Calculated properties

1. LiCuIn2Te4 (I-4): r²SCAN non-SOC r2SCAN band gap 1.08 eV
2. ScYN2 (P4/mmm, #123): r²SCAN non-SOC r2SCAN band gap 0.43 eV
3. C10H13NO6 (P1): r²SCAN non-SOC r2SCAN band gap 4.64 eV
4. h-TiBaO3: r²SCAN non-SOC r2SCAN band gap 2.24 eV [experimental value: TiBaO3 (perovskite, P4mm): band gap = 3.3 eV (approximate)]
5. YAlO3 (Imma): r²SCAN non-SOC r2SCAN band gap 4.95 eV
6. Ga6B5O15F3 (P63/m, #176): r²SCAN non-SOC r2SCAN band gap 5.40 eV
7. ZnGeN2 (I-42d, #122): r²SCAN non-SOC r2SCAN band gap 2.04 eV [experimental value: ZnGeN2 (Pna21): band gap = 3.2 eV (powder, diffuse reflectance at room temperature)]
8. Th2N2S (P-3m1, #164): r²SCAN non-SOC r2SCAN band gap 1.73 eV